Calculated properties

TaRbCs2S4 (P2_12_12_1) by hybrid DFT (HSE06) → net moment 0.0 μB per atom
BiMgHg (P4/nmm) by SevenNet-0 (machine-learned potential) → bulk modulus 38 GPa
GeO2 (I41/amd) by hybrid DFT (HSE06) → computed least direct gap 5.16 eV [experimental value: GeO2 (rutile, P42/mnm): band gap = 4.6 eV]
Ni2AuCoSi4 (Pm) by PW91 → density of states within about 0.2 eV of the Fermi level 0.326 states/eV per atom
Pd2GaAl (P21) by DFT (r2SCAN) → volume 15 Å³ per atom
3C-carborundum, at 2 GPa by DFT-PBE → bulk modulus 220 GPa [experimental value: SiC (B3, F-43m) at ambient pressure: bulk modulus = 211 GPa (derived from elastic constants)]
HAlO2 (Pmn2_1), -1.5% biaxial strain in the (001) plane by DFT-PBEsol → shear modulus (Hill average) 162.1 GPa, Young's modulus (Hill average) 382.6 GPa, energy relative to the unstrained cell 4.692 meV/atom, mean in-plane stress, positive in tension -7.158 GPa, Poisson's ratio (Hill average) 0.180 [experimental value: unstrained HAlO2 (Pmn21): shear modulus = 145.2 GPa (single crystal, Brillouin scattering)]
AgRhRu2 (P3m1) by DFT (r2SCAN) → volume 14 Å³ per atom
Mg3SiO (Pm-3m) by hybrid DFT (HSE06) → energy of formation -1.0 eV per atom
wurtzite zinc monoselenide (P6_3mc) by GW (G₀W₀@PBE) → computed band gap 2.4 eV [experimental value: band gap = 2.8 eV (wurtzite, 0 K, direct)]
kotulskite (palladium monotelluride) by DFT-PBE → density of states within about 0.2 eV of the Fermi level 0.496 states/eV per atom, mean Fermi velocity 5.810 10⁵ m/s
Ti2Si3C5 (P3m1), +1% uniaxial strain along [0001] by DFT (LDA) → hole mass (harmonic mean over directions) 0.773 m_e, energy relative to the unstrained cell 1.133 meV/atom, uniaxial stress, positive in tension 3.311 GPa
AlCu (P-6m2) by DFT-PBE → computed band gap 0.0 eV [experimental value: AlCu (C2/m): band gap = 0 eV (metallic, no gap)]
LiNbO3-type ScFeO3, double counting: following, kelvin: 600 by PBEsol+DMFT at 600 K → magnetic ions' share of the states at the poorer edge of the gap by DMFT, taken as 0 if there is no gap or a wide band sets it 46 %
NbZr2O2N3 (Cmcm) by DFT (r2SCAN) → density 5.28 g/cm³, energy above competing phases 10 meV/atom, cohesive energy 7.02 eV/atom
Pt2GdB (P6_222) by DFT (r2SCAN) → volume 17 Å³ per atom
PdLiF3 (R3c) by hybrid DFT (HSE06) → net moment 0.0 μB per atom
Y2TeO6 (P321) by a calculation of effective masses (r²SCAN on HSE06's structure, without spin-orbit coupling) → distance from the holes' edge to the other spin's 0.00 eV
Pd4ZnAl3 (P4/mmm) by DFT (r2SCAN) → volume 14 Å³ per atom
double perovskite NbScBa2O6 by the Bethe-Salpeter equation (on r²SCAN's bands) → binding energy of the lowest singlet exciton by the Bethe-Salpeter equation 0.617 eV, height of the first bright exciton above the lowest singlet 454 meV, separation of the lowest singlet from the first that isn't dark 454 meV, total oscillator strength of the first bright exciton 2.46 per nm³, best-polarised oscillator strength of the first bright exciton 2.5 per nm³, height of the lowest singlet exciton above the lowest triplet 124.1 meV
Al2InN3 (P3m1), +3% biaxial strain in the (0001) plane by DFT-PBEsol → volume 13 Å³ per atom
WCoN2 (P6_3/mmc) by DFT-PBE → volume 10 Å³ per atom
AlBN2 (P3m1), +1.5% biaxial strain in the (0001) plane by DFT-PBEsol → static permittivity 11
CuTb2KSe4 (Cmcm) by DFT-PBE (remark: 4f moments left out) → net moment 0.0 μB per atom
Sn3Ag (P-3m1) by DFT-PBEsol → density 8.055 g/cm³, mean distance to the nearest neighbour 3.052 Å, lattice constant a 3.286 Å, lattice constant c 10.23 Å, mean distance from the Sn site to its 12 nearest neighbours 3.273 Å
In4NPAs2 (P-42m) by PET-OMat-S (machine-learned potential) → volume 25 Å³ per atom
ordered Hf0.25Ti0.75N (P-6m2) by DFT-PBEsol → density of states within about 0.2 eV of the Fermi level 0.325 states/eV per atom
Ni (nickel) by PW91 → volume 11 Å³ per atom [experimental value: volume = 10.94 Å³/atom (293 K, diffraction)]
CaLaTi2O6 (R32) by PBEsol+DMFT at 600 K → magnetic ions' share of the states at the poorer edge of the gap by DMFT, taken as 0 if there is no gap or a wide band sets it 0.0 %
rock-salt calcium monosulfide (Fm-3m) by DFT-PBEsol → mean electronic relative permittivity 5.208, long-wavelength refractive index (mean over directions) 2.282, birefringence (extraordinary less ordinary index) 0.000
CuAcO3 (Pm-3m) by r²SCAN linear response, mean field → mean-field Néel temperature by linear response 739 K
Zn2BeS2Se (P3m1) by PET-OMat-S (machine-learned potential) → lowest optical phonon at the zone centre (negative if imaginary) 54.72 cm⁻¹, mean lattice thermal conductivity at 300 K 7.570 W/(m K), lattice thermal conductivity across the c axis at 300 K 8.279 W/(m K), lattice thermal conductivity along the c axis at 300 K 6.151 W/(m K), mean lattice thermal conductivity at 300 K with a single isotope of each element 7.861 W/(m K)